First-principles data

compound	space group	case	method	remark	result	experiment
Gd3S2F4	#139	under uniaxial strain of -1.5% in the [001] direction	PBEsol	doubtful: the average over energy may be far from the value at the Fermi level itself, and can even change the other way	density of electronic states g(E) within roughly 0.2 eV on either side of the Fermi level 2.526 states/eV per atom	-
TlAcI	#166	T = 600 K	r2SCAN+rVV10	-	median mean free path of heat carriers 17 nm; median group velocity vg of the heat carriers 1.2 km s⁻¹; median τph (heat carriers) 13 ps	-
TiPd5Ge	#123	-	r²SCAN	-	plasma frequency 2.64 eV; root-mean-square Fermi velocity 3.70 ×10⁵ m/s; ρλ 31.7 ×10⁻¹⁶ Ω m²; lowest plasma frequency ωp 2.54 eV; plasma frequency along the direction where it is highest 2.69 eV; ρλ product along the best axis 30.9 ×10⁻¹⁶ Ω m²	-
Mg3Y3RhAgCu	#174	-	PBEsol	-	volume per atom 21.2 Å³ per atom	-
K2Na3SiP3	#62	(001) facet, top layer Na, then P, from the bulk band edges	HSE06	-	surface electron affinity (EA) 2.03 eV	-
Fr2Mn3Cl8	#12	-	r2SCAN+U+rVV10	-	energy above the hull (EAH) 73 meV atom⁻¹; ρ 3.70 g/cm³; E_form (SOC) -1.810 eV atom⁻¹	-
Zn2MoO4(SeO3)	#4	-	PBE	-	formation enthalpy -1.49 eV atom⁻¹	-
KMgPuCl6	#163	-	HSE06	-	calculated min. direct gap 3.67 eV	-
bismuth diselenide	#12	T = 300 K	r2SCAN+rVV10	-	median phonon group velocity (heat-carrying modes, κ_max direction) 1.1 km s⁻¹; median phonon lifetime (heat-carrying modes, κ_max direction) 8.6 ps	-
Pr2Co2SiC	#71	-	r²SCAN	-	total magnetic moment without the 4f contribution 0.00 μB per formula unit	-
AgCu2SbS4	#121	-	r²SCAN	may be too low, without LO-TO splitting	upper limit of the phonon spectrum 343 cm-1	-
NiAs-type vanadium phosphide	#194	-	r²SCAN	-	V 3d partial density of states at the Fermi level per eV per V atom 0.64; P 3p partial density of states at the Fermi level per eV per P atom 0.085	-
MoIr4Al5	#123	-	LDA	-	density of electronic states g(E) within roughly 0.2 eV on either side of the Fermi level 0.448 states/eV per atom	-
CHN5O3	#9	-	rVV10	doubtful	direction-averaged hole mass mh (harmonic mean) 4.345 m0	-
Li2GeO3	Cmc21	-	r²SCAN	-	average LO phonon energy 83 meV	-
chromium(II) chloride	#58	-	HSE06+D3	D3 may have made this false	length of lattice vector a 5.807 angstrom; unit-cell parameter b 6.548 angstrom; lattice parameter c 3.442 angstrom	a = 5.974, b = 6.624, c = 3.488 Å (diffraction, on the paper's own axes)